Computed values

r2SCAN+rVV10 predicts that Ta8CoTe in Cmcm has a volume of 18.3 Å³/atom.
LAK gives NaNSiO in R3m a volume of 16.5 Å³/atom.
r2SCAN+rVV10 predicts that Bi₂NdLiNa₂ in #156 has a volume of 26.9 Å³/atom.
PBEsol+D3 predicts that GaSrSiH in #156 has a volume of 17.9 Å³/atom. In experiments on it, the volume is 19.00 Å³/atom (diffraction).
r2SCAN gives As₂SeS₂ in #8 a volume of 29.6 Å³/atom.
PBEsol predicts that alpha-quartz SiO2 in P3121 (+1.5% biaxial strain in the (0001) plane) has a volume of 13.3 Å³/atom. In the lab, unstrained SiO2 (P3121) shows a volume of 12.56 Å³/atom (diffraction).
PBEsol predicts that ScBe₅ in #191 has a volume of 10.2 Å³/atom.
r2SCAN gives Ti₄La₂O₁₁ in #12 a volume of 12.1 Å³/atom.
r2SCAN+U predicts that MnLa₂LiO₆ in #225 has a volume of 11.2 Å³/atom.
r2SCAN predicts that CuAcGe in #194 has a volume of 24.0 Å³/atom.
r2SCAN gives TiPbS₃ in #99 a volume of 24.5 Å³/atom.
LDA predicts that D03 tricopper antimonide has a volume of 14.0 Å³/atom.
HSE06 gives YPtSb in F-43m a volume of 23.6 Å³/atom. In the lab, it shows a volume of 23.05 Å³/atom (diffraction).
r2SCAN gives PdRaH₃ in #140 a volume of 14.2 Å³/atom.
PET-OMat-S (machine-learned potential) gives GaBP₂ in #156 a volume of 16.0 Å³/atom.
r2SCAN predicts that PbCu2O2 in C2/c has a volume of 15.0 Å³/atom. Experimentally, it has a volume of 15.08 Å³/atom (diffraction).
PBEsol gives rock-salt calcium telluride in #225 a volume of 31.1 Å³/atom. Measurements on it find a volume of 31.93 Å³/atom (diffraction).
r2SCAN+rVV10 gives CuK₂P in #63 a volume of 25.4 Å³/atom.
PBEsol gives PdReLaH₉ in #187 a volume of 7.8 Å³/atom.
r2SCAN gives AlCoRhNb in #99 a volume of 13.5 Å³/atom.
r2SCAN predicts that Sn₂Rh₃Ge₂ in #199 has a volume of 17.9 Å³/atom.
r2SCAN gives Nb2SeS3 in P-3m1 a volume of 21.1 Å³/atom.
PET-OMAD-S+D3(BJ) (machine-learned potential) predicts that AlBNAs in #160 (uniaxial strain ∥ [0001]: -3%) has a volume of 11.8 Å³/atom.
LDA gives BiAgSbAs₅P₈ in #62 a volume of 23.4 Å³/atom.